DFT results

Q: What does r2SCAN give for Hf₄AuGaC₂ [P6̄m2]?
A: The average net Bader charge per Hf atom is 1.74 e, the average net Bader charge per Au atom is -1.37 e, the average net Bader charge per Ga atom is -1.10 e and the average net Bader charge per C atom is -2.24 e.

Q: What does r2SCAN give for Au8In2Al [C2/m]?
A: The calculated band gap is 0.00 eV.

Task: estimate the HSE06 result for trivanadium tetrasulfide [C2/m].
Answer: calculated band gap 0.34 eV

Task: estimate the r2SCAN+rVV10 result for Sb₂TeS₂ [C2/m].
Answer: elastic constant C44 -0.4 GPa, elastic constant C55 5.0 GPa, elastic constant C66 12.3 GPa, elastic constant C15 -0.1 GPa, elastic constant C25 0.7 GPa and elastic constant C35 -1.2 GPa

Q: What does r2SCAN+SOC give for Ta₂PtSe₇ [C2/m] (remark: The undoped crystal's own electrons and holes change the coefficient by 10 μV/K or more up to 10²⁰ per cm³ at 300 K, up to 10²¹ at 600 K and up to 10²¹ at 900 K, and the second set's often at heavier doping and lower temperature too. Those values, of which some even have their sign reversed, hang on the overlap, and on giving electrons and holes the same relaxation time. r2SCAN can close a real gap. HSE06 gives these bands no gap)?
A: The Seebeck coefficient S of the undoped material at 300 K is -8 μV/K, the Seebeck coefficient S of the undoped material at 600 K is -11 μV/K and the Seebeck coefficient S of the undoped material at 900 K is -11 μV/K.

Task: estimate the HSE06 result for K₂Ge₂Te₃ [P2₁3].
Answer: calculated minimum direct energy gap 2.25 eV and calculated band gap including spin-orbit coupling 2.11 eV

Task: estimate the r2SCAN+U result for InAlVF₆ [P312].
Answer: V_zz(F) -5.80 ×10²¹ V/m² and fluorine electric field gradient (EFG) asymmetry parameter 0.92

Q: What does r2SCAN give for Mn2Cu3Sb4 [P63/mmc]?
A: The density of states at the Fermi energy is 0.27 per eV per atom.

Task: estimate the PBEsol result for the TaW₄Mo₅(101) surface [P4/mmm] (6.2 Å thick film) (remark: doubtful).
Answer: density of states within about 0.2 eV of the Fermi energy 0.964 states/eV per atom

Q: What does r2SCAN+SOC give for InGaAsSb [P4mm]?
A: The density of states within about 0.2 eV of the Fermi energy is 0.341 states/eV per atom and the mean Fermi speed is 8.367 10⁵ m/s.

Task: estimate the r2SCAN result for NaLiPd₂F₆ [R3].
Answer: electron DOS effective mass 7.5 mₑ, electron effective density of states (Nc) at 300 K 5.1e+20 cm^-3, energy separation to the next conduction band of the same spin 0.10 eV, energy offset to the CBM of the other spin channel 0.09 eV, valence-band hole effective mass 15 mₑ and m_dh* 16 mₑ

Task: estimate the HSE06 result for RuAgZnSn [F-43m] (on the lattice of RuRhZnSn).
Answer: density of states within about 0.2 eV of the Fermi energy 0.417 states/eV per atom and mean Fermi speed 7.549 10⁵ m/s

Q: What does r2SCAN give for FePdPtZn [I4̄m2]?
A: The Fermi-level density of states g(E_F) in the presence of SOC is 0.31 per eV per atom.

Q: What does r2SCAN give for TlVO2(SO4)·3H2O [P21]?
A: The average Bader volume of Tl is 28.6 Å3, the average Bader volume of V is 6.7 Å3, the average Bader volume of H is 1.8 Å3, the average Bader volume of S is 3.5 Å3 and the average Bader volume of O is 15.8 Å3.

Q: What does r2SCAN+rVV10 and r2SCAN give for α-SnSe [Pnma]?
A: The phonon frequency ω of the mode with the highest Raman intensity is 151 cm^-1, the area % of the strongest Raman peak is 49, the scattering efficiency of the strongest Raman line is 84000 ×10⁻⁹ per cm per sr, the differential Raman cross section per unit volume summed over all lines is 170000 ×10⁻⁹ per cm per sr and the mean ε_∞ is 15.09.
Experiment gives SnSe (Pnma) an electronic permittivity of 16 (single crystal, along c, 295 K, far-infrared reflectance).

Task: estimate the r2SCAN+U+rVV10 result for Rb₄Cu₃Br₁₀ [I4/mmm].
Answer: net spin moment 0.02 μ_B/atom